As has a first electron affinity of 78 kJ/mol. For Se, the first electron affinity is 195 kJ/mol. The measured first electron affinity of Br is 325 kJ/mol. Kr has no positive first electron affinity: its atomic anion is unbound. The first electron affinity of Rb is 47 kJ/mol. In the gas phase, Sr has a first electron affinity of 5.0 kJ/mol as a free atom.